DFT results

Within r2SCAN+rVV10, NaUSn2S6 in R3 is found to have a mean atomic volume of 24.9 Å³/atom.
Measurements on unstrained PtIn2 (Fm-3m) find a volume of 21.37 Å³/atom (diffraction). Within r2SCAN, PtIn2 in Fm-3m (+2.4% biaxial strain in the (111) plane) is found to have a mean atomic volume of 22.4 Å³/atom.
LiBeTaO<sub>4</sub> in Pnma, #62 was studied in HSE06, where its mean atomic volume equals 9.6 Å³/atom.
Within r2SCAN, BaCa3Zn4Ge4 in C2/m (-0.8% uniaxial strain along [001]) is found to have a mean atomic volume of 23.1 Å³/atom.
BaPdZn2In in Imm2 (at 2 GPa) was studied in HSE12s, where its mean atomic volume equals 23.3 Å³/atom.
NaRuSi in P4/nmm, #129 was studied in r2SCAN, where its mean atomic volume equals 19.4 Å³/atom.
Pb<sub>2</sub>Sn<sub>2</sub>ZnS<sub>5</sub> in R3m, #160 was studied in MACE-MPA-0 (machine-learned potential) (remark: doubtful: it relaxed to a cell whose proportions differ from the given one's by over 8%), where its mean atomic volume equals 25.4 Å³/atom.
Sr2MgZn4Si3 in P-4m2 was studied in r2SCAN, where its mean atomic volume equals 19.7 Å³/atom.